DFT results

1. Cu$_{2}$MgS$_{2}$Se$_{2}$Si (#5): HSE06 lattice thermal conductivity along the most conductive direction at room temperature from the Boltzmann transport equation with HSE06 4.48 W/m-K
2. lithium metaborate (LiBO$_{2}$) (#122), temperature: 300: HSE06 lattice thermal conductivity along the most conductive direction at room temperature from the Boltzmann transport equation with HSE06 38.25 W/m-K, average isotopically pure lattice thermal conductivity at room temperature (BTE, HSE06) 37.96 W/m-K, 4-phonon scattering normalised by total scattering for heat-transporting modes at room temperature (phonon Boltzmann equation, HSE06 hybrid DFT) 4.0 %, cutoff MFP giving half of the total lattice thermal conductivity at room temperature by the BTE with the HSE06 hybrid functional 73.1 nm, lattice thermal conductivity κ$_{a}$ at room temperature (Boltzmann transport, HSE06 hybrid functional) 35.84 W/m-K, κ$_{L}$ along b at room temperature (BTE, HSE06) 35.84 W/m-K
3. B$_{2}$FeO$_{12}$P$_{3}$ (#5), temperature: 300: HSE06 (remark: without scattering by spins) lattice thermal conductivity along the most conductive direction at room temperature from the Boltzmann transport equation with HSE06 4.82 W/m-K, average isotopically pure lattice thermal conductivity at room temperature (BTE, HSE06) 4.62 W/m-K, lattice thermal conductivity κ$_{a}$ at room temperature (Boltzmann transport, HSE06 hybrid functional) 4.68 W/m-K, κ$_{L}$ along b at room temperature (BTE, HSE06) 4.82 W/m-K, lattice thermal cond. κ$_{latt}$ ∥ c (T = 300 K, HSE06, Boltzmann eq.) 4.30 W/m-K
4. Na3Cu2FeO6 (C2/m), temperature: 300: HSE06 (remark: without scattering by spins) lattice thermal conductivity along the most conductive direction at room temperature from the Boltzmann transport equation with HSE06 6.73 W/m-K, average isotopically pure lattice thermal conductivity at room temperature (BTE, HSE06) 4.42 W/m-K, lattice thermal conductivity κ$_{a}$ at room temperature (Boltzmann transport, HSE06 hybrid functional) 3.66 W/m-K, κ$_{L}$ along b at room temperature (BTE, HSE06) 6.73 W/m-K, lattice thermal cond. κ$_{latt}$ ∥ c (T = 300 K, HSE06, Boltzmann eq.) 2.80 W/m-K
5. spinel zinc gallate, temperature: 300: HSE06 lattice thermal conductivity along the most conductive direction at room temperature from the Boltzmann transport equation with HSE06 23.43 W/m-K, average isotopically pure lattice thermal conductivity at room temperature (BTE, HSE06) 23.80 W/m-K, 4-phonon scattering normalised by total scattering for heat-transporting modes at room temperature (phonon Boltzmann equation, HSE06 hybrid DFT) 3.8 %, cutoff MFP giving half of the total lattice thermal conductivity at room temperature by the BTE with the HSE06 hybrid functional 181.8 nm, lattice thermal conductivity κ$_{a}$ at room temperature (Boltzmann transport, HSE06 hybrid functional) 23.43 W/m-K, κ$_{L}$ along b at room temperature (BTE, HSE06) 23.43 W/m-K; vs experimental value: thermal conductivity 22.9 W/(m K) (single crystal, 295 K, 2-omega method)